Computed values

Task: estimate the r2SCAN meta-GGA result for CsRb3Na8 [P3m1].
Answer: formation energy 0.0 eV per atom

Task: estimate the DFT (PBEsol) result for MgN6 [Fddd].
Answer: formation energy 0.0 eV per atom

Q: What does r2SCAN meta-GGA give for Y14N9S5 [R-3m]?
A: The formation energy is -2.1 eV per atom.

Task: estimate the r2SCAN+U result for TlCo(SO4)2 [C2/m].
Answer: formation energy -1.4 eV per atom

Task: estimate the r2SCAN meta-GGA result for La2Ni4GaSi [P-3m1].
Answer: formation energy -0.6 eV per atom

Task: estimate the r2SCAN+rVV10 result for MgZr(BO3)2 [R-3].
Answer: formation energy -3.1 eV per atom

Task: estimate the DFT (PBEsol) result for Y2Sn [P4/nmm].
Answer: formation energy -0.7 eV per atom

Task: estimate the r2SCAN+rVV10 result for Nb5Sb2Te2 [C2/m].
Answer: formation energy -0.4 eV per atom

Task: estimate the r2SCAN+rVV10 result for Na2Y2UTe6 [C2/m].
Answer: formation energy -1.4 eV per atom

Task: estimate the r2SCAN meta-GGA result for VMnAl [I4mm].
Answer: formation energy -0.3 eV per atom

Q: What does MACE-MPA-0 (machine-learned potential) give for Ni6BSi2 [P-62m]?
A: The formation energy is -0.5 eV per atom.

Q: What does r2SCAN meta-GGA give for NbV5Sn2 [P-4m2]?
A: The formation energy is -0.1 eV per atom.

Task: estimate the DFT-LDA result for TaRhNi2 [P4/mmm].
Answer: formation energy -0.5 eV per atom

Task: estimate the r2SCAN meta-GGA result for Zr3Fe8Cu [R3m].
Answer: formation energy -0.1 eV per atom

Q: What does r2SCAN meta-GGA give for Sc5CuIn3 [P6_3/mcm]?
A: The formation energy is -0.4 eV per atom.

Task: estimate the MACE-MPA-0 (machine-learned potential) result for Cu3AsS4 [P-43m].
Answer: formation energy -0.2 eV per atom
Measurements on Cu3AsS4 (phase not stated) find a formation enthalpy of -172.2 kJ/mol (298 K, EMF).

Q: What does r2SCAN meta-GGA give for V4Os [R-3m]?
A: The formation energy is -0.4 eV per atom.

Task: estimate the DFT (PBEsol) result for BaSrS2O8 [P-3m1].
Answer: formation energy -2.3 eV per atom

Task: estimate the r2SCAN meta-GGA result for InGa2N3 [Cmc2_1].
Answer: formation energy -0.5 eV per atom

Task: estimate the r2SCAN meta-GGA result for InV9S12 [R-3].
Answer: formation energy -1.2 eV per atom

Task: estimate the r2SCAN meta-GGA result for Eu4As2O [I4/mmm].
Answer: formation energy -1.9 eV per atom

Q: What does DFT (PBEsol) give for SrCaMgSi7 [P-4m2]?
A: The formation energy is -0.2 eV per atom.

Task: estimate the SCAN+rVV10 result for CaMoO4 [P4/nbm].
Answer: formation energy -2.8 eV per atom
Measurements on CaMoO4 (I41/a) find a formation enthalpy of -1546 kJ/mol (298 K, Kubaschewski's thermochemical tables).

Task: estimate the r2SCAN+rVV10 result for C17H18BrO2P [P-1].
Answer: formation energy -0.1 eV per atom

Task: estimate the HSE06 hybrid DFT result for Ba3LaAu4 [P4/mmm] (remark: doubtful: it includes the strain energy of another functional's geometry).
Answer: formation energy -0.7 eV per atom

Task: estimate the r2SCAN meta-GGA result for Zr2Rh5Sn [Pbam].
Answer: formation energy -0.9 eV per atom

Q: What does MACE-MPA-0 (machine-learned potential) give for ordered Sr0.5Ca0.5ScPO [Pm]?
A: The formation energy is -2.2 eV per atom.

Task: estimate the DFT-LDA result for Ba2BiI [P4/mmm] (remark: doubtful: it includes the strain energy of another functional's geometry).
Answer: formation energy -1.4 eV per atom

Q: What does r2SCAN+D4 give for Ba2AgAuO4 [C2/m]?
A: The formation energy is -1.6 eV per atom.

Task: estimate the r2SCAN meta-GGA result for Ag6AlF12 [R-3].
Answer: formation energy -1.8 eV per atom

Q: What does OFR2 give for Ti2GaGe3 [Amm2] (remark: doubtful: it includes the strain energy of another functional's geometry)?
A: The formation energy is -0.5 eV per atom.

Task: estimate the N12 result for EuPdGe3 [I4mm].
Answer: formation energy -0.6 eV per atom